Simulation summary

formula, symmetry, system, method, remark, theoretical band-gap energy [eV], experiment
monoclinic SbAs3Se6, "P2_1/m, monoclinic", uniaxial [100] strain of +0.8%, HSE06+D3, -, 0.94, -
monoclinic Mn2(TeO3)Br2, "P2_1/m, monoclinic", -, HSE06, -, 3.83, -
hexagonal aluminum antimonide, "P6_3/mmc, hexagonal", -, HSE06, -, 0.00, AlSb (F-43m): band gap = 1.6 eV (300 K)
orthorhombic CdMgSTe, "Pmm2, orthorhombic", under biaxial strain of -0.75% in the (100) plane, HSE06, -, 1.87, -
rhombohedral Na2Ca3Ta2O9, "R32, rhombohedral", -, HSE06, -, 5.24, -
hexagonal Sr2In, "P-62m, hexagonal", -, PBEsol, -, 0.00, -
monoclinic Ca11Mn2N10, "Cm, monoclinic", -, HSE06, -, 1.54, -
triclinic C4H12F4O2S2Sn2, "P-1, triclinic", under 1.5 GPa, HISS+SOC, -, 5.43, -
orthorhombic TiNiGe, "Pnma, orthorhombic", -, LDA, -, 0.00, -
triclinic Ba2Pt7O18, "P-1, triclinic", -, r2SCAN, -, 0.05, -
orthorhombic Ba2SmInTe5, "Cmc2_1, orthorhombic", -, HSE06, 4f levels left out, 1.35, -
LaAuO3, Ama2, -, DD-RSH-CAM, -, 4.60, -
cubic AgSnSb (110) surface, "F-43m, cubic", 7.1 Å thin film, HSE06, -, 0.18, -
bcc neodymium, "Im-3m, cubic", -, r2SCAN, 4f levels left out, 0.00, "Nd (dhcp, P63/mmc): band gap = 0 eV (a metal, no gap)"
tetragonal RbSn2Br5, "I4/mcm, tetragonal", using the r2SCAN-rVV10 relaxed structure, "G₀W₀@r²SCAN, plus r²SCAN's shift by spin-orbit coupling", -, 3.87, "optical gap = 3.2 eV (powder, optical spectroscopy)"
Ag6Se2ClF, R3, -, HSE06, -, 1.03, -